Benchmark for rhombohedral Bi (R-3m)

C66. Calculations give 16.3 GPa with BLYP, 17.7 GPa with LAK, 22.2 GPa with GGA-PBE, 24.1 GPa with r²SCAN, 28.6 GPa with PBE+D3, 26 GPa with vdW-DF3-opt2, 25.6 GPa with rev-vdW-DF2, 35.5 GPa with HSE06+D3, 27.7 GPa with GGA-PBEsol, 25.4 GPa with PBE0, 30 GPa with HSEsol, 26.3 GPa with r2SCAN+D4, 30.4 GPa with LDA and 18.4 GPa with RPBE. In the lab it is 17.65 GPa (trigonal, single crystal) and 19.4 GPa (single crystal, 301 K).

Young's modulus. Calculations give 41.5 GPa with PBE0, 49 GPa with PBE+D3, 29.8 GPa with BEEF-vdW, 42.19 GPa with LDA, 19.2 GPa with B3LYP, 26.5 GPa with revPBE, 41.3 GPa with rev-vdW-DF2, 30.46 GPa with GGA-PBE, 39 GPa with r2SCAN+D4, 38.93 GPa with GGA-PBEsol, 35.9 GPa with r²SCAN, 19.35 GPa with MACE-MPA-0 (machine-learned potential), 64.9 GPa with HSE06+D3 and 22.6 GPa with LAK. Measurements give 33 GPa (rhomboedrisch) and 31.7 GPa (298 K).

Transverse speed of sound. Calculations give 1.193 km/s with PET-OMAD-S (machine-learned potential), 1.203 km/s with GGA-PBEsol, 1.13 km/s with BEEF-vdW, 1.28 km/s with rev-vdW-DF2, 1.45 km/s with revPBE+D3, 1.25 km/s with optB88-vdW, 1.21 km/s with r²SCAN, 1.28 km/s with r2SCAN+D4, 1.33 km/s with r2SCAN+rVV10, 1.072 km/s with GGA-PBE, 1.31 km/s with r2SCAN+D3, 1.38 km/s with LDA, 1.06 km/s with revPBE and 1.25 km/s with rVV10. In the lab it is 1.1 km/s (polycrystal, 293 K) and 1140 m/s, or 1.14 km/s (α-As type).

Debye temperature. Calculations give 96.7 K with revPBE, 131 K with PBE0, 107.7 K with GGA-PBE, 161 K with HSE06+D3, 114 K with r²SCAN, 120 K with optB88-vdW, 91.1 K with B3LYP, 123.5 K with GGA-PBEsol, 120 K with rVV10, 138 K with LDA, 125 K with vdW-DF3-opt2, 122 K with r2SCAN+D4, 67.8 K with BLYP and 126 K with r2SCAN+D3. Measurements give 119 K (0 K), 115 K (from elastic constants), 120 K (compiled low-temperature limit) and 116 K (298 K).

Entropy at 300 K. Calculations give 55.72 J/(K mol Bi) with GGA-PBEsol and 54.98 J/(K mol Bi) with PET-OMAD-S (machine-learned potential). Experiment gives 56.74 J/(mol K) (standard entropy, rhomb, 298 K) and 56.7 J/(mol K) (standard entropy, 298 K).

Thermal expansion at 300 K. Calculations give 12.4 10⁻⁶/K with r2SCAN+rVV10, quasi-harmonic to first order, 9.648 10⁻⁶/K with GGA-PBEsol, 12.5 10⁻⁶/K with r2SCAN+rVV10 and 10.8 10⁻⁶/K with PET-OMAD-S (machine-learned potential). In the lab it is 13.4 10⁻⁶/K (298 K), 13.3 10⁻⁶/K, 14 10⁻⁶/K (293 K) and 13.45 10⁻⁶/K (rhombohedral).

Cohesive energy. Calculations give 2.28 eV/atom with r²SCAN, 2.53 eV/atom with GGA-PBE and 2.55 eV/atom with r2SCAN+rVV10. Experiment gives 2.17 eV per atom (trigonal) and 207.1 kJ/mol, or 2.146 eV per atom (enthalpy of atomization at 298 K).

C33. Calculations give 44.3 GPa with PBE+D3, 19.4 GPa with vdW-DF2, 30.4 GPa with r2SCAN+D4, 47.88 GPa with LDA, 19.3 GPa with revPBE, 28.5 GPa with GGA-PBE, 15.3 GPa with RPBE, 23.5 GPa with BEEF-vdW, 50 GPa with revPBE+D3, 34.4 GPa with r2SCAN+rVV10, 43.22 GPa with GGA-PBEsol, 21.4 GPa with r2SCAN0, 27.9 GPa with PBE0 and 25.3 GPa with r²SCAN. Measurements give 38.2 GPa (single crystal, 295 K) and 38.1 GPa (single crystal, 301 K, adiabatic).

Volume. Calculations give 37.38 Å³/atom with rVV10, 34.64 Å³/atom with OFR2, 36.01 Å³/atom with HSE, 36.69 Å³/atom with r²SCAN, 36.82 Å³/atom with GGA-PBE, 38.85 Å³/atom with BEEF-vdW, 34.54 Å³/atom with vdW-DF-cx, 42.74 Å³/atom with BLYP, 36.03 Å³/atom with HSE12, 35.42 Å³/atom with r2SCAN+D3(BJ), 41.01 Å³/atom with vdW-DF, 32.58 Å³/atom with PBEsol+D3(BJ), 42.17 Å³/atom with vdW-DF2 and 34.42 Å³/atom with GGA-PBEsol. Measurements give 35.38 Å³/atom (diffraction) and 35.39 Å³/atom (diffraction).

C44. Calculations give 30.6 GPa with HSE06+D3, 11.7 GPa with r²SCAN, 16.1 GPa with PBE0, 12.7 GPa with optB88-vdW, 9.1 GPa with BEEF-vdW, 11.12 GPa with LDA, 7.34 GPa with GGA-PBE, 2.4 GPa with BLYP, 6.7 GPa with revPBE, 6.5 GPa with vdW-DF2, 14.2 GPa with rev-vdW-DF2, 10.79 GPa with GGA-PBEsol, 15.8 GPa with r2SCAN+D3 and 19.4 GPa with PBE+D3. In the lab it is 11.3 GPa (single crystal, 300 K), 11.23 GPa (single crystal, 298 K, adiabatic) and 11.5 GPa (α-As type).